Calculations on RuCuC5N6O (I4mm) with PBEsol+DMFT yield a theoretical band gap Eg of 1.8 eV. With HSE06, we obtain for CoAu3Al6 (P3m1) a theoretical band gap Eg of 0.0 eV. Calculations on Tc2SbO6 (C2/c) with HSE06 yield a theoretical band gap Eg of 0.6 eV. Calculations on PbMg2ZnSe4 (Pm) with r2SCAN50 yield a theoretical band gap Eg of 3.7 eV. With r²SCAN, we obtain for hcp Li (P63/mmc) a theoretical band gap Eg of 0.0 eV. Experiment gives Li (phase not stated) a band gap of 0 eV (a metal, no gap). With mTASK, we obtain for Ba4SbI5 (C2/m) a theoretical band gap Eg of 3.0 eV. With PBE0, we obtain for CdHg3ZnTe5 (R3m) a theoretical band gap Eg of 1.0 eV. Calculations on Gd8Hf8O27 (P-4m2) with HSE06 yield a theoretical band gap Eg of 1.5 eV. With B3PW91, we obtain for Ra2AuInO4 (P4/mmm) (+1.5% isotropic strain within the (110) plane) a theoretical band gap Eg of 2.8 eV. With r²SCAN, we obtain for Ti3InN (Pm-3m) a theoretical band gap Eg of 0.0 eV. Calculations on Ti4AuZn5 (C2/m) with r²SCAN yield a theoretical band gap Eg of 0.0 eV. With HSE06, we obtain for (SF6)7(SeF6) (Im-3m) a theoretical band gap Eg of 6.8 eV. Calculations on CsCuNpSe3 (Cmcm) with HSE06 yield a theoretical band gap Eg of 1.8 eV. Calculations on CuTaN2 (I41/amd) with TM yield a theoretical band gap Eg of 0.7 eV. Experiment gives CuTaN2 (R-3m) an optical gap of 1.5 eV (powder, diffuse reflectance). With vdW-DF, we obtain for Na2HgGeS4 (I-42m) a theoretical band gap Eg of 1.0 eV. With HSE06, we obtain for the (110) surface of CuGeP2 (I-42d) (3.7 Å film) a theoretical band gap Eg of 0.0 eV. With HSE06, we obtain for V3MoSi2Ge2 (Pmm2) a theoretical band gap Eg of 0.0 eV. With HSE06, we obtain for TlZnF6 (R-3) a theoretical band gap Eg of 0.0 eV. Calculations on Na2FeSnS4 (I-4) with HSE06 yield a theoretical band gap Eg of 2.4 eV. Measurements on NaSn0.5Fe0.5S2 (alloy, trigonal, R-3m) find a band gap of 1.5 eV (powder). Calculations on NbGa (Cmcm) (-1% isotropic strain within the (010) plane) with HSEsol yield a theoretical band gap Eg of 0.0 eV. Calculations on Cu4I2BrCl (I-42m) with HSE06 yield a theoretical band gap Eg of 2.3 eV. Calculations on Ta3Nb3Zn2 (R32) (periodic 1/1 multilayer) with WC yield a theoretical band gap Eg of 0.0 eV. Calculations on WMoSn (I4/mmm) (-0.5% isotropic strain within the (001) plane) with optB88-vdW yield a theoretical band gap Eg of 0.0 eV. With HSE06, we obtain for BaMgAsH (P4/nmm) a theoretical band gap Eg of 2.0 eV.